DFT results

According to DFT-r2SCAN, BaMn2Bi2 (I4/mmm) (at 0.5 GPa) has a theoretical direct band gap of 0.674 eV.
According to DFT-PBEsol, lead mercury selenide (Pb<sub>3</sub>Hg<sub>2</sub>Se<sub>5</sub>) (R-3m, No. 166) has a V/N of 26.0 A^3/atom.
According to DFT-r2SCAN, Hf2FeAl3 (R-3m) has a net magnetic moment μ of 0.31 μ_B/atom.
According to DFT-r2SCAN, lanthanum nickel aluminum sulfide (La<sub>3</sub>NiAlS<sub>7</sub>) (P6<sub>3</sub>, No. 173) (T/K = 600) has a median MFP of heat-carrying phonons of 23 nm, a median group velocity v<sub>g</sub> of the heat carriers of 2.5 km/s and a median τ<sub>ph</sub> (heat carriers) of 7.1 ps.
At the r2SCAN+rVV10 level, BiInK<sub>12</sub>O<sub>18</sub>Sn<sub>4</sub> (Cm, No. 8) shows a V/N of 17.4 A^3/atom.
At the DFT-r2SCAN level, intermetallic Mg<sub>4</sub>Au<sub>2</sub>Ga<sub>5</sub> (P2/m, No. 10) shows a bare Drude plasma energy of 6.42 eV, a minimum Drude plasma frequency over polarization directions of 5.50 eV, a position of the lowest plasmon resonance of 11.81 eV, a −ε<sub>1</sub>/ε<sub>2</sub> at 633 nm of 1.2, a percentage of solar radiation absorbed by an opaque slab of 19 % and a luminous transmittance T<sub>lum</sub> for a 10 nm thin film of 17 %.
At the DFT-r2SCAN level, LaPd3Si2 (C2/m) shows a (ρλ)_max (worst transport axis) of 30.5 ×10⁻¹⁶ Ω m².
At the r2SCAN+SOC level, hole transport in indium aluminum nitride (In<sub>2</sub>AlN<sub>3</sub>) (Cmc2<sub>1</sub>, No. 36) shows a (S²σ/τ)_max at room temperature of 16 ×10¹⁰ W/(m K² s), a (S²σ/τ)_max at T = 600 K of 42 ×10¹⁰ W/(m K² s) and a (S²σ/τ)_max at T = 900 K of 59 ×10¹⁰ W/(m K² s).
According to MEAM (force field), intermetallic CoNi<sub>3</sub>Al<sub>4</sub> (Pmmm, No. 47) ((100) plane strained biaxially by -1%) has a V/N of 11.8 A^3/atom.
According to PBE0, SnSi3 (P-4m2) (at 0.5 GPa) has a theoretical direct band gap of 1.730 eV.
According to r2SCAN with HSE06 band edges, N replacing O in holmium tantalum oxide (HoTaO<sub>4</sub>) (C2/c, No. 15) (8f site at (0.24, 0.47, 0.21), most favorable growth conditions for the defect) has a defect formation energy with E<sub>F</sub> halfway between the VBM and CBM of 1.42 eV.
At the DFT-HSE06 level, holmium iridium oxide (Ho<sub>5</sub>Ir<sub>2</sub>O<sub>12</sub>) (C2/m, No. 12) (remark: 4f moments left out) shows a max. abs. magnetic moment per Ir atom (within atomic spheres) of 0.69 μ_B and a max. abs. magnetic moment per O atom (within atomic spheres) of 0.15 μ_B.
According to DFT-HSE06, a complex of a C vacancy and P replacing C in 4H-CSi (remark: shallow levels aren't counted) has a highest thermodynamically stable charge state of 3 e and a minimum stable charge of -1 e.
According to r2SCAN with HSE06 band edges, Cl replacing O in inverse spinel O<sub>4</sub>SnZn<sub>2</sub> (Imma, No. 74) (8h site at (0, 0.02, 0.23)) has a transition level ε(+/0) measured from the VBM of 2.79 eV and a transition level ε(+/0) measured down from the CBM of 0.03 eV.
According to r2SCAN+rVV10 with HSE06 band edges, a BaTiSi<sub>3</sub>O<sub>9</sub>(0001)/ZrSiO<sub>4</sub>(100) heterostructure has a valence-band offset (film minus the substrate) of 1.06 eV and a conduction-band offset (film minus the substrate) of -0.365 eV.
At the r2SCAN+SOC level, negative charge carriers (e⁻) in zinc aluminum telluride (ZnAl<sub>2</sub>Te<sub>4</sub>) (I-4, No. 82) shows a Seebeck coefficient α for a doping density of 1e+18/cm³ at 600 K of -547 μV K⁻¹, a Seebeck coefficient α for a doping density of 1e+19/cm³ at 600 K of -355 μV K⁻¹, a Seebeck coefficient α for a doping density of 1e+20/cm³ at 600 K of -194 μV K⁻¹ and a Seebeck coefficient α for a doping density of 1e+21/cm³ at 600 K of -85 μV K⁻¹.
According to DFT-r2SCAN, O<sub>6</sub>SrTeZr (P312, No. 149) has a position of the strongest infrared absorption band of 442 cm^-1, an integrated intensity of the strongest infrared absorption band of 2271 km/mol, a total infrared absorption intensity of 6771 km/mol and a maximum polar-mode LO frequency ω<sub>LO</sub> of 719 cm^-1.
At the DFT-r2SCAN level, LiCuSb (F-43m) shows a density of 5.88 g/cm³, an energy above the convex hull of competing phases of -3 meV/atom and a total DOS at the Fermi energy of 0.37 per eV per atom.
At the HSE06+D3 level, barium magnesium fluoride (BaMgF<sub>4</sub>) (Cmc2<sub>1</sub>, No. 36) shows a theoretical smallest direct gap of 9.43 eV. Measurements on it find an optical gap of 9.5 eV (absorption onset from transmission and excitation spectra).
According to r2SCAN+SOC, manganese nickel ruthenium germanide (MnNiRuGe) (F-43m, No. 216) has a local orbital moment on Mn for spin quantisation along the a axis of 0.017 μ_B, a local orbital moment on Ni for spin quantisation along the a axis of 0.033 μ_B and a local orbital moment on Ru for spin quantisation along the a axis of -0.026 μ_B.
According to PET-OMat-S (machine-learned potential), titanium cobalt platinum germanide (Ti<sub>3</sub>CoPt<sub>2</sub>Ge<sub>3</sub>) (R32, No. 155) has an isotropic shear modulus μ (Hill approximation) of 69.39 GPa, a Young's modulus E in the Hill approximation of 182.2 GPa, a largest normal-mode wavenumber at the simulation cell's Brillouin-zone center of 276.9 cm^-1, an energy of mixing ΔE<sub>mix</sub> (reference states: TiPtGe and TiCoGe, both in space group P-6m2) of -12.33 meV/atom, a ν<sub>H</sub> of 0.313 and a longitudinal wave speed c<sub>L</sub> in a polycrystal of 5.049 km/s.
At the r2SCAN+rVV10 level, alpha-OPb (P4/nmm, No. 129) (-3% uniaxial strain parallel to [001]) shows a lowest zone-centre optic mode frequency (negative when imaginary) of 87.52 cm^-1, a lattice thermal conductivity (κ<sub>xx</sub> + κ<sub>yy</sub> + κ<sub>zz</sub>)/3 at room temperature of 7.929 W m-1 K-1, an in-plane (⊥ c) lattice thermal conductivity at room temperature of 10.73 W m-1 K-1, a c-axis κ<sub>lat</sub> at room temperature of 2.335 W m-1 K-1 and an average κ<sub>L</sub> at room temperature (isotopically pure) of 7.939 W m-1 K-1. When unstrained OPb (phase not stated) is measured, the thermal conductivity is 2.77 W/(m K) (ceramic, 310.9 K, bulk density 7.98 g/cm3) and the thermal conductivity is 2.8 W/(m K) (298 K).
At the r2SCAN+rVV10 level, the (100) face of gadolinium gallium oxide (Gd<sub>3</sub>GaO) (Pm-3m, No. 221) shows a surface energy of 1.18 J/m2.
At the HSE06+D3 level, Br<sub>4</sub>Sb<sub>4</sub>Se<sub>3</sub>Te (P3m1, No. 156) shows a V/N of 31.4 A^3/atom.
At the DFT-r2SCAN level, Th3P4-type Nd<sub>3</sub>Te<sub>4</sub> shows a degree of cancellation of the positive thermal expansivity contribution by negative-γ phonon modes at room temperature (r2SCAN meta-GGA) of 0.00 % and a mean linear thermal expansion coefficient at room temperature within the full quasi-harmonic approximation (r2SCAN) of 30.6 10⁻⁶/K.
According to DFT-r2SCAN, ZnAs2 (P21/c) has an RMS atomic displacement (Zn, a axis, 298 K) of 0.104 angstrom, a b-axis RMS displacement of Zn at 298 K of 0.105 angstrom, a 298 K rms displacement ⟨u_c²⟩^(1/2) of zinc atoms of 0.103 angstrom, an RMS atomic displacement (As, a axis, 298 K) of 0.090 angstrom, a b-axis RMS displacement of As at 298 K of 0.091 angstrom and a 298 K rms displacement ⟨u_c²⟩^(1/2) of arsenic atoms of 0.091 angstrom.
According to PBEsol+DMFT, the (101) face of intermetallic Ti<sub>4</sub>CoBi<sub>2</sub> (I4/mcm, No. 140) (4.4 Å thick film) has a maximum dynamically screened moment of a d shell in the paramagnetic state of 0.460 μ_B and a largest instantaneous d-shell magnetic moment of 1.709 μ_B.
At the DFT-r2SCAN level, CScSi<sub>2</sub>Y<sub>3</sub> (Immm, No. 71) shows a perceptual lightness L* of 74, a CIELAB a* of 1, a b* value of 6 and a metric chroma C*<sub>ab</sub> of 6.
At the DFT-r2SCAN level, niobium molybdenum silicide (Nb<sub>6</sub>Mo<sub>5</sub>Si) (Immm, No. 71) shows an interband part of Im ε(ω) at a photon energy of 0.5 eV of 79, an interband part of Im ε(ω) at a photon energy of 0.75 eV of 77, an interband part of Im ε(ω) at a photon energy of 1 eV of 55, an interband part of Im ε(ω) at a photon energy of 1.25 eV of 46, an interband part of Im ε(ω) at a photon energy of 1.5 eV of 46 and an interband part of Im ε(ω) at a photon energy of 2 eV of 33.
At the DFT-r2SCAN level, MoNiPt2 (Pmmn) shows a Ni NQCC (absolute value) of 4.84 MHz and a highest ν<sub>NQR</sub>(Ni) of 2.58 MHz.
According to r2SCAN+rVV10 with HSE06 band edges, MgAg(110)/Bi<sub>2</sub>In<sub>4</sub>S<sub>9</sub>(001) (remark: this method failed a lab check: a barrier's change between two metals on one substrate) has an electron injection barrier of 0.612 eV and a hole injection barrier of 1.69 eV.
At the DFT-r2SCAN level, InS (R3m) shows a theoretical hydrostatic deformation potential of the gap (dE_g/dlnV) of 6.43 eV and a theoretical direct band gap deformation potential ∂E<sub>g</sub>,dir/∂ln V of 4.80 eV.